DFT results

According to DFT-r2SCAN, Si3GeC4 (P-43m) has a directionally averaged linear coefficient of thermal expansion (CTE) at 300 K of 2.575 ppm/K, an average Grüneisen parameter at 300 K of 0.772, a heat capacity at constant pressure (300 K) of 112.72 J/(mol K) and an absolute entropy at 298.15 K of 76.000 J/(mol K). According to DFT-r2SCAN, Co2Al9 (P21/c) has a constant-volume heat capacity (Cv, 50 K) of 28 J/(mol K), a constant-volume heat capacity (Cv, 100 K) of 110 J/(mol K), a constant-volume heat capacity (Cv, 200 K) of 207 J/(mol K), a constant-volume heat capacity (Cv, 298 K) of 240 J/(mol K), a constant-volume heat capacity (Cv, 600 K) of 265 J/(mol K) and a constant-volume heat capacity (Cv, 1000 K) of 271 J/(mol K). According to DFT-r2SCAN, Ti3CoS6 (P6_322) has an energy above the ground-state hull of 85 meV per atom, a cohesive energy of the solid of 4.97 eV/atom, a density of states at the Fermi energy of 0.38 per eV per atom, a Sommerfeld constant without mass enhancement of 9.0 mJ/(mol K²) and a calculated density of 3.80 g cm⁻³. In the lab, Co0.3333TiS2 (alloy) shows a Sommerfeld coefficient of 30 mJ/(mol K²). According to DFT-r2SCAN, ZrCuSiAs-type LaMnAsO (P4/nmm) has a constant-volume heat capacity (Cv, 50 K) of 24.4 J/(mol K), a constant-volume heat capacity (Cv, 100 K) of 55.2 J/(mol K), a constant-volume heat capacity (Cv, 200 K) of 81.6 J/(mol K), a constant-volume heat capacity (Cv, 298 K) of 90.4 J/(mol K), a constant-volume heat capacity (Cv, 600 K) of 97.2 J/(mol K) and a constant-volume heat capacity (Cv, 1000 K) of 98.8 J/(mol K). At the PBEsol+DMFT level, La5Nb2O12 (C2/m) (+1.5% uniaxial strain along [100]) shows a Sommerfeld coefficient of 6.40 mJ/(mol K²). According to r2SCAN+rVV10, mercurous nitrite (P2_1/c) has a constant-volume heat capacity (Cv, 50 K) of 1.01 k_B per atom, a constant-volume heat capacity (Cv, 100 K) of 1.58 k_B per atom, a constant-volume heat capacity (Cv, 200 K) of 2.02 k_B per atom, a constant-volume heat capacity (Cv, 298 K) of 2.23 k_B per atom, a constant-volume heat capacity (Cv, 600 K) of 2.62 k_B per atom and a constant-volume heat capacity (Cv, 1000 K) of 2.84 k_B per atom. According to DFT-r2SCAN, ScAgSe2 (P-3m1) has a lattice vibrational entropy at 50 K of 27.2 J/(mol K), a lattice vibrational entropy at 100 K of 67.6 J/(mol K), a lattice vibrational entropy at 200 K of 125.6 J/(mol K), a lattice vibrational entropy at 298 K of 163.2 J/(mol K), a lattice vibrational entropy at 600 K of 231.6 J/(mol K) and a lattice vibrational entropy at 1000 K of 282.0 J/(mol K). According to DFT-r2SCAN, La2MgZn (P4/mmm) has an energy above the ground-state hull of 0.0 meV per atom, a cohesive energy of the solid of 2.99 eV/atom, a density of states at the Fermi energy of 0.84 per eV per atom, a Sommerfeld constant without mass enhancement of 7.92 mJ/(mol K²) and a calculated density of 5.29 g cm⁻³. At the DFT-r2SCAN level, In5Pd4Ni (P4/mmm) shows an energy above the ground-state hull of 35 meV per atom, a cohesive energy of the solid of 3.78 eV/atom, a density of states at the Fermi energy of 0.33 per eV per atom, a Sommerfeld constant without mass enhancement of 7.8 mJ/(mol K²) and a calculated density of 10.35 g cm⁻³. At the DFT-r2SCAN level, Sr2HgGe (Fm-3m) shows a min. optical phonon freq. at Γ (imag. as negative) of 57.60 cm⁻¹, a directionally averaged linear coefficient of thermal expansion (CTE) at 300 K of 17.96 ppm/K, an average Grüneisen parameter at 300 K of 1.479, a heat capacity at constant pressure (300 K) of 100.40 J/(mol K) and an absolute entropy at 298.15 K of 194.48 J/(mol K). At the r2SCAN, harmonic level, Zr5Al3N (P63/mcm) shows an edge wavenumber ratio ν_high/ν_low for the first gap in the r2SCAN lattice vibration spectrum (1 in the absence of a gap) of 1.1, a r2SCAN ZPE of 41.3 meV per atom and a harmonic vibrational entropy at 298 K from r2SCAN of 252.9 J/(mol K). At the PBEsol+DMFT level, Rh3La2Ge(10-10) (P6_3/mmc) (film 9.7 angstroms in thickness) shows a Sommerfeld coefficient of 11.466 mJ/(mol K²). According to PBEsol+DMFT, Ir5Cr (Cmmm) has a Sommerfeld coefficient of 17.778 mJ/(mol K²). At the PBEsol+DMFT level, GaCu2Fe (P4/mmm) shows a Sommerfeld coefficient of 63.80 mJ/(mol K²). According to DFT-r2SCAN, apatite-type NaSr3GdP3O12F has a constant-volume heat capacity (Cv, 50 K) of 76 J/(mol K), a constant-volume heat capacity (Cv, 100 K) of 189 J/(mol K), a constant-volume heat capacity (Cv, 200 K) of 309 J/(mol K), a constant-volume heat capacity (Cv, 298 K) of 374 J/(mol K), a constant-volume heat capacity (Cv, 600 K) of 466 J/(mol K) and a constant-volume heat capacity (Cv, 1000 K) of 500 J/(mol K). At the DFT-r2SCAN level, La3NiAu3 (Imm2) shows an energy above the ground-state hull of 33 meV per atom, a cohesive energy of the solid of 4.57 eV/atom, a density of states at the Fermi energy of 0.69 per eV per atom, a Sommerfeld constant without mass enhancement of 11.48 mJ/(mol K²), a calculated density of 9.96 g cm⁻³ and a formation energy with SOC of -0.776 eV/atom. At the PBEsol+DMFT level, PdAu4Ag3 (I4/mmm) (+2.4% biaxial strain in the (001) plane, other dimensions held) shows a Sommerfeld coefficient of 5.256 mJ/(mol K²). At the DFT-r2SCAN level, Zn9Au2Sr3 (Immm) shows an energy above the ground-state hull of 78 meV per atom, a cohesive energy of the solid of 2.14 eV/atom, a density of states at the Fermi energy of 0.34 per eV per atom, a Sommerfeld constant without mass enhancement of 11.2 mJ/(mol K²), a calculated density of 7.38 g cm⁻³ and a formation energy with SOC of -0.330 eV/atom. At the PBEsol+DMFT level, T′-phase lanthanum cuprate (La2CuO4) (+3% biaxial strain parallel to (110)) (remark: doubtful: the run may have ended in a false, metastable or unconverged electronic or spin state) shows a Sommerfeld coefficient of 2.163 mJ/(mol K²). According to DFT-r2SCAN, Cu2Ni5Nb (I4/mmm) has an energy above the ground-state hull of 28 meV per atom, a cohesive energy of the solid of 4.80 eV/atom, a density of states at the Fermi energy of 0.43 per eV per atom, a Sommerfeld constant without mass enhancement of 8.16 mJ/(mol K²) and a calculated density of 9.28 g cm⁻³. At the DFT-r2SCAN level, AlCa2Si2 (P4/mbm) shows an energy above the ground-state hull of 55 meV per atom, a cohesive energy of the solid of 3.87 eV/atom, a density of states at the Fermi energy of 0.42 per eV per atom, a Sommerfeld constant without mass enhancement of 4.90 mJ/(mol K²) and a calculated density of 2.52 g cm⁻³. At the DFT-r2SCAN level, Y3NdS6 (P2_1/m) shows a lattice vibrational entropy at 50 K of 25 J/(mol K), a lattice vibrational entropy at 100 K of 91 J/(mol K), a lattice vibrational entropy at 200 K of 214 J/(mol K), a lattice vibrational entropy at 298 K of 302 J/(mol K), a lattice vibrational entropy at 600 K of 469 J/(mol K) and a lattice vibrational entropy at 1000 K of 595 J/(mol K). At the DFT-r2SCAN level, Y2Au (Cmc21) shows an energy above the ground-state hull of 67 meV per atom, a cohesive energy of the solid of 4.53 eV/atom, a density of states at the Fermi energy of 0.82 per eV per atom, a Sommerfeld constant without mass enhancement of 5.82 mJ/(mol K²), a calculated density of 7.51 g cm⁻³ and a formation energy with SOC of -0.674 eV/atom. At the DFT-r2SCAN level, MnCuSb (F-43m) shows an energy above the ground-state hull of 28 meV per atom, a cohesive energy of the solid of 3.35 eV/atom, a density of states at the Fermi energy of 0.09 per eV per atom, a Sommerfeld constant without mass enhancement of 0.66 mJ/(mol K²), a calculated density of 7.08 g cm⁻³ and a formation energy with SOC of -0.126 eV/atom. Experiment gives it a Sommerfeld coefficient of 3 mJ/(mol K²) (at low temperatures, from the heat capacity, on a single crystal).